Simulation summary

r²SCAN gives orthorhombic Y2Cd3Pb3 (space group Pmmm, orthorhombic) a lead 6p occupation number per atom of 3.0 and a centroid of the occupied Pb 6p PDOS (E_F = 0) of -2.66 eV.
r²SCAN predicts that hexagonal TiNiGa (space group P63/mmc, hexagonal) has a bare conduction-electron plasma energy E_p of 3.40 eV, a minimum Drude plasma frequency over polarization directions of 3.21 eV, a lowest plasmon energy ħω_pl of 16.99 eV, a solar absorptance at zero transmittance of 44 %, a visible light transmittance of a 10 nm film of 25 % and a spectral extent of optical hyperbolicity of 0.00 eV.
r²SCAN gives monoclinic In2Ga2Al3N7 (space group Cm, monoclinic) a theoretical density of 5.410 g/cm³, an average nearest-neighbour interatomic distance of 1.931 Å, an a-axis length of 23.23 Å, a b-axis length of 3.224 Å, a unit-cell edge length c of 4.582 Å and an angle β between the conventional lattice vectors a and c of 101.4 °.
HSE gives triclinic C8H11Br3Ti (space group P-1, triclinic) a theoretical minimum direct energy gap of 3.30 eV and a bandgap calculated with spin–orbit coupling (SOC) of 3.30 eV.
r2SCAN+U shifted to the HSE06 gap predicts that tetragonal NiCoFeF6 (space group P42nm, tetragonal) has a refractive index perpendicular to the c axis at 589 nm of 1.56 and a refractive index n_c at 589 nm of 1.58.
r²SCAN predicts that KTlSO4 (space group P21/m) has a potassium 3p occupation number per atom of 6.0, an occupied K 3p band center relative to the valence band maximum of -11.18 eV, a thallium 6s occupation number per atom of 1.9, an occupied Tl 6s band center relative to the valence band maximum of -2.17 eV, a thallium 6p occupation number per atom of 0.5 and an occupied Tl 6p band center relative to the valence band maximum of -2.99 eV.
LDA predicts that hexagonal Zr3PdCu2Al3 (space group P-62m, hexagonal) has an average volume per atom of 16.1 Å3/atom.
r2SCAN+rVV10 gives orthorhombic RuI3Cl (space group Cmcm, orthorhombic) an electric field gradient (EFG) V_zz at ruthenium nuclei of 7.19 ×10²¹ V/m², a η_Q(Ru) of 0.31, a magnitude of e²qQ/h at the Ru site of 79.9 MHz, a highest Ru NQR frequency of 23.6 MHz, an electric field gradient (EFG) V_zz at chlorine nuclei of 16.7 ×10²¹ V/m² and a η_Q(Cl) of 0.00.
HSE predicts that Li4TeO5 (space group P-1) has a theoretical E_gap of 4.90 eV.
GGA-PBEsol predicts that delafossite CuAlO2 (space group R-3m) has a minimum optical phonon frequency ω_min at the Γ point (imaginary modes negative) of 153.7 1/cm, an isotropic average of the lattice thermal conductivity tensor at 300 K of 63.26 W m-1 K-1, a phonon thermal conductivity perpendicular to the c-axis at 300 K of 56.25 W m-1 K-1, a lattice thermal conductivity in the c direction at 300 K of 77.27 W m-1 K-1 and an average lattice thermal conductivity of the isotopically pure crystal at 300 K of 64.21 W m-1 K-1. When it is measured, the thermal conductivity is 3.5 W/(m K) (delafossite, 298 K).
r²SCAN predicts that triclinic Ag2PdGaF6 (space group P-1, triclinic) has an electric field gradient (EFG) V_zz at silver nuclei of -4.83 ×10²¹ V/m², a η_Q(Ag) of 0.66, an electric field gradient (EFG) V_zz at gallium nuclei of -3.73 ×10²¹ V/m², a η_Q(Ga) of 0.82, a magnitude of e²qQ/h at the Ga site of 15.4 MHz and a highest Ga NQR frequency of 8.54 MHz.
HSE predicts that the Sr 3d5/2 XPS peak of orthorhombic Sr2Cu3O5 (space group Cmmm, orthorhombic) has a BE relative to the VBM of 129.87 eV.
GGA-PBEsol gives hexagonal Ni3In a ΔE_f of -0.09 eV/atom. Experiment gives it a formation enthalpy of -47.1 kJ/mol, or -0.122 eV per atom (at 298 K).
HSE gives a (010) slab of orthorhombic CdZn4S3Te2 (space group Imm2, orthorhombic) (t_film = 8.1 Å) a surface ionization potential of 5.37 eV.
HSE predicts that monoclinic Na2PuTiSe4 (space group P2/m, monoclinic) has a theoretical minimum direct energy gap of 1.58 eV.
r²SCAN gives monoclinic Mg8Ga2Ge (space group C2/m, monoclinic) a plasma frequency ω_p of 4.45 eV, a root-mean-square Fermi velocity of 7.61 ×10⁵ m/s, a ρλ of 20.1 ×10⁻¹⁶ Ω m², a smallest principal plasma frequency of 4.19 eV, a ħω_p (max) of 4.83 eV and a ρ × λ (best axis) of 17.7 ×10⁻¹⁶ Ω m².
r2SCAN+U predicts that hexagonal Cu5MnRh6O13 (space group P-6m2, hexagonal) has an energy lowering from the trial's own spin structure to the most stable one found, whether collinear or non-collinear of 32.5 meV per magnetic atom, a noncollinear stabilization energy with the crystal structure held fixed of 23.2 meV per magnetic atom, an angle between the closest noncollinear magnetic moments of 120 °, a noncollinear stabilization energy relative to the most stable collinear configuration of 22.1 meV per magnetic atom, a noncoplanar stabilization energy relative to the most stable coplanar or collinear spin configuration of 0.0 meV per magnetic atom and a net magnetization μ₀M with unconstrained spin directions of 0.00 T.
r²SCAN predicts that a (101) slab of tetragonal MgCdSn2P4 (space group I-4, tetragonal) has a surface energy γ of 0.76 J/m^2.
r2SCAN+rVV10 with HSE06 band edges predicts that C on As's site in CdAlAsSe (space group R3m) has a (0/-1) level relative to the valence band maximum of 0.07 eV and a (0/-1) level's depth below the conduction band minimum of 1.93 eV.
optB88-vdW predicts that cubic RhPdCuAl (space group F-43m, cubic) (12 GPa) has a minimum optical phonon frequency ω_min at the Γ point (imaginary modes negative) of 190.4 1/cm.
HSE predicts that CdHfGeO5 (space group C2/c) has a theoretical E_gap of 4.20 eV.
DD-RSH-CAM gives 6H-SiC a theoretical E_gap of 3.13 eV. As measured, it has a band gap of 3.02 eV (6H).
r2SCAN+U gives monoclinic SrCrVO5 (space group C2/c, monoclinic) (evaluated at temperature T = 300 K) a phonon thermal conductivity in the a direction inside one 100 nm grain of 3.3 W m-1 K-1, a lattice thermal conductivity κ_L of an individual 100 nm crystallite along the b axis of 3.1 W m-1 K-1 and a phonon thermal conductivity in the c direction inside one 100 nm grain of 3.4 W m-1 K-1.
r²SCAN predicts that triclinic W2Ni5Ir2 (space group P-1, triclinic) has a nearest-neighbour W–Ni distance of 2.50 Å and a nearest-neighbour Ni–Ir distance of 2.52 Å.